First-principles data

| Formula | Symmetry | System | Functional | Remark | Result | measured |
|---|---|---|---|---|---|---|
| Al | Im-3m | - | LAK | - | theoretical VBM–CBM gap 0.00 eV | Al (phase not stated): band gap = 0 eV (a metal, no gap) |
| Sn3Se2Te | P-3m1 | - | DFT (PBEsol) | - | theoretical VBM–CBM gap 0.00 eV | - |
| LuNiBN | P4/nmm | - | r2SCAN meta-GGA | - | magnetic moment per atom 0.00 μB/atom | - |
| Pb4Fe5O11 | I-4 | - | r2SCAN+U | - | ρ_calc 6.93 g/cc; ΔE vs. competing phases 145 meV atom⁻¹ | - |
| Sc4Fe2AlSi3 | P2_1/m | - | r2SCAN meta-GGA | - | E_form -0.61 eV/atom | - |
| corderoite (Hg3S2Cl2) | - | - | HSE06 with spin-orbit coupling | - | HSE06 spin-splitting energy ΔE at the CBM 0.000 meV; bandgap calculated using HSE06 with SOC 3.07 eV; VBM spin splitting (HSE06) 12 meV; α_R (CBM, HSE06) 0.04 eV Å; HSE06 lowest direct band gap minus fundamental band gap, both including spin–orbit coupling 0.00 eV; valley splitting at the valence band maximum (HSE06) 0.000 meV | band gap = 2.56 eV (indirect) |
| TmLuO3 | R32 | - | DFT (PBEsol) | - | E_form -3.64 eV/atom | - |
| Y2FeTe4 | R-3m | - | r2SCAN meta-GGA | - | ρ_calc 5.53 g/cc; cohesive energy 4.21 eV/atom | - |
| ZrLi | Pm-3m | keeping the ZrRu lattice | RPBE | without LO-TO splitting | ω_max(Γ) 426 cm-1 | - |
| HfZrC2 | R-3m | - | r2SCAN meta-GGA | - | volume per atom 12.8 Å³/atom | - |
| A15 Nb3Ge | Pm-3n | neutral Ge vacancy, 32-atom cell | DFT (PBEsol) | doubtful: the average over energy may be far from the value at the Fermi level itself, and can even change the other way | N(E) within ~0.4 eV of E_F 1.103 states/eV per atom | - |
| Lu3AgAu2In3 | P-62m | - | r2SCAN meta-GGA | - | ρ_calc 11.59 g/cc; ΔE vs. competing phases -16 meV atom⁻¹; cohesive energy 4.01 eV/atom; Fermi-level density of states 0.27 per eV per atom | - |
| Rb3NiO4 | I-42m | - | r2SCAN meta-GGA | - | E_form -1.09 eV/atom | - |
| CsHgCl3 | Pmm2 | - | r2SCAN+rVV10 | - | ρ_calc 4.86 g/cc; cohesive energy 2.58 eV/atom | - |
| ZrIBr | C2/m | - | r2SCAN+rVV10 | - | volume per atom 28.9 Å³/atom | - |
| YZn | R-3m | - | DFT (PBEsol) | - | transverse acoustic velocity v_T in polycrystalline form 2.393 km s⁻¹; elastic-constant Debye temperature T_D 284.3 K | YZn (Pm-3m): Debye temperature = 306.8 K (single crystal, from elastic constants, single-crystal elastic constants) |
| Pd | Fm-3m | +2.4% uniaxial strain along [001], other dimensions held | DFT (PBEsol) | - | (ρλ)_ab 4.163 10⁻¹⁶ Ω m²; ρ_0λ along c 4.101 10⁻¹⁶ Ω m²; energy relative to the unstrained structure 6.560 meV atom⁻¹; uniaxial stress (tension positive) 5.594 GPa | - |
| AlB2N2P | I-4m2 | - | DFT (PBEsol) | - | lowest optical-branch frequency at the BZ center (negative for an imaginary mode) 278.2 cm-1 | - |
| Li3PaSe4 | I4/mmm | - | r2SCAN+rVV10 | - | theoretical VBM–CBM gap 1.18 eV | - |
| ZrRhCu2 | I4/mmm | - | r2SCAN, for the best-conducting or the mean polarisation | above a zero of ε1 at 1.07 eV that is too damped to count | energy of the first plasmon for the polarisation of highest conductivity or averaged over polarisations 15.12 eV | - |
| PbHgO3 | R-3c | - | r2SCAN meta-GGA | - | visible light transmittance of a film 200 nm thick 5 % | - |
| Ti3Mo2 | I4/mmm | - | r2SCAN meta-GGA | - | ρ_calc 6.88 g/cc; cohesive energy 5.09 eV/atom; Fermi-level density of states 1.42 per eV per atom | - |
| emplectite CuBiS2 | - | - | DFT (PBEsol) | - | cell length a 6.165 angstrom; unit-cell edge length b 3.879 angstrom; c 14.18 angstrom; ρ_calc 6.595 g/cc; average nearest-neighbor distance ⟨d_NN⟩ 2.350 angstrom; minimum nearest-neighbour distance 2.257 angstrom | a = 6.134, b = 3.911, c = 14.548 Å (diffraction, on the paper's own axes), density = 6.38 g/cm³ (emplectite) |
| B2 NaCl | - | - | DFT (PBE) | - | volume per atom 21.6 Å³/atom | NaCl (Fm-3m): volume = 22.42 Å³/atom (295 K, diffraction) |
| Y2ZrC2Cl2 | R-3m | - | DFT (PBE) | - | volume per atom 20.4 Å³/atom | - |
| Mg(OH)Cl | P6_3mc | - | HSE06 hybrid DFT | - | theoretical VBM–CBM gap 5.83 eV | - |
| Rb2MnCl4 | P21/m | - | DFT (PBE) | - | magnetic moment per atom 0.00 μB/atom | - |
| filled skutterudite CeOs4P12 | - | - | r2SCAN meta-GGA | - | largest atomic magnetic moment 0.56 μ_B; magnetisation μ_0M 0.00 T; lowest energy among non-FM spin configurations, referenced to FM -19 meV per magnetic atom | - |
| InS | R3m | sheet, 1-layer | PET-MAD-S 1.6+D3(BJ) (machine-learned potential) | - | cleaving energy 0.31 J/m² | - |
| LaNiCu4 | P-6m2 | element: Ni | r2SCAN, with a core hole | - | mean Ni 2p3/2 core-level binding energy from core-hole calculations 852.17 eV; range of Ni 2p3/2 core-level binding energies across sites 0.00 eV | - |
| Hg3Tl7 | P6_3mc | - | r2SCAN meta-GGA | - | magnetic moment per atom 0.00 μB/atom | - |
| Li5Ca3MnN6 | P31m | - | r2SCAN meta-GGA | - | ρ_calc 2.79 g/cc; ΔE vs. competing phases 27 meV atom⁻¹; cohesive energy 3.83 eV/atom | - |